Computed values

According to hybrid DFT (HSE06), NaSbS₂ in Pc, no. 7 has a ΔEf of -0.72 eV atom⁻¹.

According to DFT (r2SCAN), Cu₂La in P6/mmm, no. 191 has a V/N of 20.6 A^3/atom. As measured, it has a volume of 20.76 Å³/atom (diffraction).

According to VASP (PBE), Cu grown on Pd(100) at 370 K with a deposition rate of 0.001 ML/s has a terrace diffusion barrier of 0.666 eV, a step-edge descent barrier of 0.515 eV, a log₁₀(N_isl/cm⁻²) of 12.06, a relative exposed seed area (1 ML deposited) of 0.468 % and an atoms embedded in the seed layer by exchange of 1.40 %.

At the r2SCAN+rVV10 level, NaCa3Ag2O6 in Cm shows a V/N of 13.3 A^3/atom.

At the PET-OMat-S (machine-learned potential) level, CaBa₂N₂ in I4/mmm, no. 139 shows a C44 of 17.28 GPa, a Hill-averaged Poisson ratio of 0.297, a speed of sound (longitudinal, polycrystalline) of 3.882 km s⁻¹, an isotropic aggregate VS of 2.085 km s⁻¹ and a Debye temperature from elastic wave velocities of 231.6 K.

At the r2SCAN+rVV10 level, GaNi₂Zr₂Sb in P4̄m2, no. 115 shows a mass density of 7.62 g/cc and an atomisation energy per atom of 5.38 eV atom⁻¹.

At the DFT (r2SCAN) level, Ag₃NaO₂ in Ibam, no. 72 shows a mass density of 6.61 g/cc, a formation energy with respect to competing phases of -25 meV atom⁻¹ and an atomisation energy per atom of 3.13 eV atom⁻¹.

According to DFT (PBEsol), SnHf₂C in R3̄m, no. 166 has a ρ(300 K) of 22.1 micro-ohm cm.

At the r2SCAN+U level, FeF3 in Im-3 shows a mass density of 3.50 g/cc. In the lab, FeF3 (D0_12, R-3c) shows a density of 3.52 g/cm³.

At the DFT (r2SCAN) level, Ga₃Na₂ in I4/mmm, no. 139 shows a highest zone-center phonon frequency of the computed cell of 319.8 cm^-1.

According to DFT (PBEsol), Zn₂Ta in Fd3̄m, no. 227 has a ρ(300 K) of 19.3 micro-ohm cm.

At the DFT (r2SCAN) level, NaLaSn2Se4 in Fmm2 shows a calculated band gap of 0.35 eV.

According to our DFT code (PBEsol), GaN: the GaN(10−10) surface with 1 Ga and 4 H added, structure efb7a9 has an energy change from the start of -0.18 eV.

At the DFT (r2SCAN) level, BaZnAsF in P4/nmm shows a mass density of 5.74 g/cc, a formation energy with respect to competing phases of -25 meV atom⁻¹ and an atomisation energy per atom of 3.92 eV atom⁻¹.

At the rev-vdW-DF2 level, SnRbF₃ in R3m, no. 160 shows a calculated band gap of 3.31 eV.

According to r2SCAN+D4, Zr2TiTe2 in I4/mmm has a mass density of 6.43 g/cc, a formation energy with respect to competing phases of 44 meV atom⁻¹ and a density of states at the Fermi level of 0.47 per eV per atom.